Crystal, Space group, Case, expt., Functional, Remark, Result
Zn5Y6Si, "Cmmm, no. 65", -, -, r²SCAN, -, volume per atom 22.4 Å3/atom
Tc2Y, "P6_3/mmc, no. 194", -, -, r²SCAN, -, magnetization M 0.00 μB per atom
CoY, "Cmcm, no. 63", -1% [100] uniaxial strain, "CoY (Cmcm): a = 4.106, b = 10.358, c = 3.906 Å (single-crystal and powder diffraction, on the paper's own axes)", r²SCAN, -, unit-cell edge length a 4.061 angstrom; lattice parameter b 10.23 angstrom; lattice constant c 3.850 angstrom; D_calc 6.138 g cm⁻³; average nearest-neighbor distance 2.536 angstrom; shortest Y nearest-neighbour distance 2.861 angstrom
BiScO4, "C2/c, no. 15", -, -, HSE, -, minimum optical phonon frequency ω_min at the Γ point (imaginary modes negative) 93.02 1/cm
PtP2S6, "C2, no. 5", -, -, r2SCAN+rVV10 and r2SCAN, signs depend on the cell's orientation, piezoelectric strain coefficient d14 -1.8 pC/N; piezoelectric strain coefficient d16 -4.7 pC/N; piezoelectric strain coefficient d21 -2.3 pC/N; piezoelectric strain coefficient d22 2.3 pC/N; piezoelectric strain coefficient d23 0.4 pC/N; piezoelectric strain coefficient d25 -2.0 pC/N
NpPaCs2Se4, "P2/m, no. 10", -, -, r2SCAN+rVV10, -, formation energy per atom -1.67 eV/atom
AlRbF4, "I4/mcm, no. 140", -, -, r2SCAN + spin-orbit coupling, -, Eg (r2SCAN+SOC) 8.04 eV
MoTa18Ge11, "C2, no. 5", (31-1) surface, -, r²SCAN, -, surface energy 1.78 J/m^2
Sn2Ni4Ca3, "C2/m, no. 12", -, -, r²SCAN, -, 46 component of the elastic stiffness tensor in Voigt notation 9.0 GPa
Fm-3m Al(100) deposited on Pnma Sb2S3(100), -, -, -, r2SCAN+rVV10, -, shortest film–substrate distance 2.27 angstrom; interface dipole potential step ΔV -0.09 eV
HgLiFrTeSe, "C222_1, no. 20", -, -, PET-MAD-S 1.6+D3(BJ) (machine-learned potential), -, formation energy per atom -0.95 eV/atom
Zr2Si, "I4/mcm, no. 140", "Cr substitutional on Si (CrSi), substitution level 1/8", -, BEEF-vdW, -, mean density of states in a window of roughly ±0.4 eV centred on EF 0.850 states/eV per atom